First-principles data

At the DFT (r2SCAN) level, V2CrNi9 [P4/mmm] shows a V magnetic moment of 0.49 Bohr magnetons and a Cr magnetic moment of 2.97 Bohr magnetons.

At the r2SCAN+rVV10 level, Li$_4$Ba$_2$InBi$_3$ [#115] shows a Ba magnetic moment of 0.03 Bohr magnetons and an In magnetic moment of 0.13 Bohr magnetons.

At the DFT (r2SCAN) level, YNi4Pd [F-43m] shows an Y magnetic moment of -0.06 Bohr magnetons, a Ni magnetic moment of 0.54 Bohr magnetons and a Pd magnetic moment of 0.08 Bohr magnetons.

According to r2SCAN+U, PuAmO$_3$ [#62] has a Pu magnetic moment of 3.97 Bohr magnetons and an Am magnetic moment of 5.81 Bohr magnetons.

At the DFT (r2SCAN) level, Tl$_2$Cu$_3$AcF$_{12}$ [#166] shows a Cu magnetic moment of 0.94 Bohr magnetons.

According to r2SCAN+U, MnNpO$_4$ [#65] has a Mn magnetic moment of 3.77 Bohr magnetons and a Np magnetic moment of 1.52 Bohr magnetons.

At the DFT (r2SCAN) level, V3CoNi12 [P4/mmm] shows a Co magnetic moment of 2.09 Bohr magnetons.

At the DFT (r2SCAN) level, TiMn$_5$Rh$_6$ [#65] shows a Ti magnetic moment of -0.23 Bohr magnetons.

According to DFT (r2SCAN), Mo$_4$Cr$_2$Al$_3$C$_3$ [#15] has a Cr magnetic moment of 2.00 Bohr magnetons.

According to r2SCAN+U, Ag$_3$CuRh$_2$O$_6$ [#12] has a Cu magnetic moment of 0.81 Bohr magnetons and a Rh magnetic moment of 0.14 Bohr magnetons.

According to DFT (r2SCAN), WFeIr$_2$ [#139] has a W magnetic moment of -0.20 Bohr magnetons, a Fe magnetic moment of 2.88 Bohr magnetons and an Ir magnetic moment of 0.10 Bohr magnetons.

At the r2SCAN+rVV10 level, C$_8$H$_{14}$CuN$_4$O$_8$ [#14] shows a Cu magnetic moment of 0.70 Bohr magnetons.

According to DFT (r2SCAN), layered perovskite Sr$_2$IrO$_4$ has an Ir magnetic moment of 0.47 Bohr magnetons. As measured, it has an ordered moment of 0.208 μB (tetragonal layered perovskite, single crystal, for Ir, 4 K, single-crystal neutron diffraction).

At the DFT (r2SCAN) level, Cs$_3$Ag$_2$InF$_9$ [#164] shows an Ag magnetic moment of 0.30 Bohr magnetons.

At the DFT (r2SCAN) level, NbCoRuSn [#216] shows a Nb magnetic moment of 0.12 Bohr magnetons, a Co magnetic moment of 1.69 Bohr magnetons and a Ru magnetic moment of 0.26 Bohr magnetons.

At the r2SCAN+rVV10 level, CeGdO$_2$Br$_2$ [#99] shows a Ce magnetic moment of -0.93 Bohr magnetons and a Gd magnetic moment of 6.85 Bohr magnetons.